formula; symmetry; functional; K0 [GPa]; observed
α-SnS; Pnma; r²SCAN+rVV10; 32; bulk modulus = 38.68 GPa (polycrystal, 97% dense, ultrasonic speeds)